{"formula": "CaAgIn", "sg": "No. 189", "xc": "DFT (r2SCAN)", "shortest Ag–In bond length [Å]": 2.88, "shortest Ca–Ag bond length [Å]": 3.15}
{"formula": "Sc4Pd2AuGa", "sg": "R-3m", "xc": "DFT (r2SCAN)", "D(EF) [per eV per atom]": 0.62}
{"formula": "MgPd2Pt", "sg": "No. 225", "xc": "DFT (r2SCAN)", "lightness in the CIE L*a*b* color space": 81, "CIELAB red-green coordinate a*": -5, "b* coordinate in CIELAB colour space": 3, "CIELAB chroma C*": 6}
{"formula": "BaMn2AsP", "sg": "No. 107", "case": "at 300 K", "xc": "DFT (r2SCAN)", "cubic anharmonicity of the forces at classical thermal amplitudes as a percentage of the harmonic term": 20, "percentage contribution of four-phonon processes to the scattering of heat-carrying phonons": 13, "percentage contribution of tunneling to thermal conductivity": 2}
{"formula": "Ba3SrRe2O9", "sg": "No. 176", "xc": "hybrid DFT (HSE06)", "theoretical minimum direct band gap [eV]": 1.36}
{"formula": "HfZrIr2Sb2", "sg": "No. 6", "xc": "DFT (r2SCAN)", "bulk modulus B [GPa]": 166}
{"formula": "La4BiTeS2", "sg": "No. 74", "xc": "r²SCAN+rVV10", "S-3p N(EF) per eV per S atom": 0.041}
{"formula": "Ag3O", "sg": "No. 162", "case": "conduction-band electrons", "xc": "r²SCAN + spin-orbit coupling", "remark": "The undoped crystal's own electrons and holes change the coefficient by 10 μV/K or more up to 10²⁰ per cm³ at 300 K, up to 10²¹ at 600 K and up to 10²¹ at 900 K, and the second set's often at heavier doping and lower temperature too. Those values hang on the overlap, and on giving electrons and holes the same relaxation time. r2SCAN can close a real gap. HSE06 gives these bands no gap", "Seebeck coefficient (1e+18 cm⁻³ doping, 900 K) [μV K⁻¹]": -19, "Seebeck coefficient (1e+19 cm⁻³ doping, 900 K) [μV K⁻¹]": -19, "Seebeck coefficient (1e+20 cm⁻³ doping, 900 K) [μV K⁻¹]": -21, "Seebeck coefficient (1e+21 cm⁻³ doping, 900 K) [μV K⁻¹]": -37}
{"formula": "Mn2Fe3Zn3", "sg": "No. 47", "xc": "MACE-MPA-0 (machine-learned potential)", "E_form [eV/atom]": 0.05}
{"formula": "In5AlP6", "sg": "No. 156", "xc": "DFT (r2SCAN)", "average volume per atom [A^3/atom]": 24.8}
{"formula": "ordered BeSe0.4Te0.6", "sg": "No. 119", "xc": "hybrid DFT (HSE06)", "theoretical minimum direct energy gap [eV]": 2.692, "directionally averaged hole effective mass (harmonic mean) [m_e]": 0.329, "GH [GPa]": 48.12, "aggregate Young's modulus Y (VRH) [GPa]": 116.7, "elastic tensor component C11 [GPa]": 139.3, "elastic tensor component C12 [GPa]": 20.74}
{"formula": "In2Al5As6Sb", "sg": "No. 8", "case": "neutral antisite Al on the As sublattice (AlAs) (site 1 of 6), 42-atom cell, from the pure elements", "xc": "MACE-MPA-0 (machine-learned potential)", "formation energy E_f [eV]": 2.39}
{"formula": "Ca2Ta2O7", "sg": "Fd-3m", "case": "C substituting for O (next to 4 Ca), 1 in 28", "xc": "hybrid DFT (HSE06)", "substitutional energy [eV]": 9.19}
{"formula": "Fe0.125Ga0.875As", "sg": "No. 216", "case": "disordered solid solution", "xc": "DFT (r2SCAN)", "remark": "HSE06's gap comes out narrower than the semilocal one, so one of them is wrong", "average volume per atom [A^3/atom]": 22.7}
{"formula": "Sc2Co3Al", "sg": "No. 166", "xc": "DFT (r2SCAN)", "average net Bader charge per Sc atom [e]": 1.46, "average net Bader charge per Co atom [e]": -1.24, "average net Bader charge per Al atom [e]": 0.80}
{"formula": "Ta3Nb2Re", "sg": "Cmmm", "xc": "DFT (r2SCAN)", "magnetic moment [μB per atom]": 0.00}
{"formula": "LaMgAuP2", "sg": "No. 156", "xc": "DFT (r2SCAN)", "electron–LO-phonon coupling constant αe": 0.456, "electron polaron binding energy [meV]": 15, "polaron effective mass m*p (electron) [m_e]": 0.52, "αh": 0.373, "h⁺ polaron binding energy [meV]": 12, "m* (hole polaron) [m_e]": 0.41}
{"formula": "ScNbCo2Sb2", "sg": "No. 31", "xc": "DFT (r2SCAN)", "formation energy relative to the convex hull [meV per atom]": 10, "E_coh [eV/atom]": 4.79, "density [g/cm³]": 7.75, "energy of formation including the spin-orbit interaction [eV/atom]": -0.618}
{"formula": "ordered Cd0.8Zn0.2O", "sg": "No. 36", "case": "temperature: 300", "xc": "hybrid DFT (HSE06)", "BTE-predicted c-direction phonon thermal conductivity κph at 300 K in HSE06 [W/(m K)]": 11.19}
{"formula": "C5H4N2O7U", "sg": "No. 14", "xc": "r²SCAN+rVV10", "shortest U–O bond length [Å]": 1.77}
{"formula": "γ-LiBO2", "case": "B vacancy defect (VB)", "xc": "r²SCAN with HSE06 band edges", "E_ZPL (electron capture, initial charge -2) [eV]": 4.88, "reorganization energy for electron capture by the q = -2 defect [eV]": 1.63, "average phonon energy ⟨ħω⟩ for electron trapping at a defect of charge -2 [meV]": 102, "classical barrier for nonradiative electron capture in the -2 charge state [eV]": 1.62, "luminescence band maximum for radiative capture of an electron by the defect with charge -2 [eV]": 3.25, "PL FWHM (300 K, electron capture, initial charge -2) [eV]": 0.98}
{"formula": "NbNiRhZn", "sg": "I-4m2", "xc": "DFT (r2SCAN)", "D(EF) [per eV per atom]": 0.33}
{"formula": "Pb4HfTi3O16", "sg": "P2/c", "xc": "r²SCAN+rVV10", "density [g/cm³]": 8.17, "energy relative to competing phases [meV per atom]": 22, "E_coh [eV/atom]": 5.55}
{"formula": "Zr3VCo2", "sg": "Fmm2", "xc": "DFT (r2SCAN)", "DOS near EF (about ±0.4 eV) [states/eV per atom]": 1.213, "highest Γ-point phonon frequency of the simulation cell [cm^-1]": 226.9}
{"formula": "YMgInS4", "sg": "No. 74", "case": "Ca incorporated on the Y sublattice (CaY)", "xc": "r²SCAN with HSE06 band edges", "remark": "further charges may be stable", "PL FWHM (300 K, electron capture, initial charge 0) [eV]": 0.43}
{"formula": "CuAu-ordered Ga2AsP", "sg": "P-4m2", "case": "electrons", "xc": "r²SCAN + spin-orbit coupling", "Seebeck coefficient (1e+18 cm⁻³ doping, 600 K) [μV K⁻¹]": -588, "Seebeck coefficient (1e+19 cm⁻³ doping, 600 K) [μV K⁻¹]": -394, "Seebeck coefficient (1e+20 cm⁻³ doping, 600 K) [μV K⁻¹]": -224, "Seebeck coefficient (1e+21 cm⁻³ doping, 600 K) [μV K⁻¹]": -91}
{"formula": "Ni3Sb2O8", "sg": "Cm", "xc": "r²SCAN+U", "bulk modulus B [GPa]": 56}
{"formula": "SbS2", "sg": "No. 12", "xc": "r²SCAN + spin-orbit coupling", "remark": "The undoped crystal's own electrons and holes change the coefficient by 10 μV/K or more up to 10¹⁹ per cm³ at 900 K, and the second set's often at heavier doping and lower temperature too. Those values hang on the gap, and on giving electrons and holes the same relaxation time. r2SCAN usually makes a gap too narrow. HSE06 gives these bands a gap of 1.34 eV", "relaxation-time-normalized electrical conductivity of the undoped crystal along its most conductive axis at 600 K [×10¹⁸ per Ω m s]": 0.0022, "relaxation-time-normalized electrical conductivity of the undoped crystal along its most conductive axis at 900 K [×10¹⁸ per Ω m s]": 0.10, "σ/τ (no doping, second principal direction, T = 600 K) [×10¹⁸ per Ω m s]": 0.0010, "σ/τ (no doping, second principal direction, T = 900 K) [×10¹⁸ per Ω m s]": 0.040, "intrinsic conductivity per relaxation time σ/τ at 600 K along the least conductive axis [×10¹⁸ per Ω m s]": 0.00087, "intrinsic conductivity per relaxation time σ/τ at 900 K along the least conductive axis [×10¹⁸ per Ω m s]": 0.032}
{"formula": "Na2UO2Se2", "sg": "No. 12", "xc": "DFT (r2SCAN)", "specific heat at constant volume at 298 K [kJ/(kg K)]": 0.330}
{"formula": "CrPTe", "sg": "No. 198", "xc": "r²SCAN and PBEsol+U", "position of the strongest infrared absorption band [cm^-1]": 310, "maximum IR mode intensity [km/mol]": 57.1, "infrared intensity sum [km/mol]": 93.5, "highest longitudinal-optic (LO) polar mode frequency [cm^-1]": 333}
{"formula": "Nb2Se3", "sg": "No. 11", "case": "+3.6% biaxial strain in the (100) plane, other dimensions held", "xc": "hybrid DFT (HSE06)", "theoretical VBM–CBM gap [eV]": 0.00, "observed": "unstrained Nb2Se3 (P21/m): band gap 0 eV (a metal, no gap)"}
{"formula": "amorphous Si0.52La0.48O1.606N0.103", "xc": "hybrid DFT (HSE06)", "remark": "a learned potential made the glass", "theoretical Eg (with band tails) [eV]": 4.949}